First-principles data

formula	space group	method	bulk modulus B_0 [GPa]	experimental value
rhombohedral LaY₄Al₂	R3̄m, No. 166	PET-OMat-S (machine-learned potential)	47	-
Sb4S5Cl2	Pnma	r2SCAN+rVV10	20	-
half-Heusler TiNiSn	-	PBEsol	139	bulk modulus = 124.9 GPa
triclinic C₂₀H₁₈Fe₃N₄O₁₈	P1̄, No. 2	r2SCAN+rVV10	45	-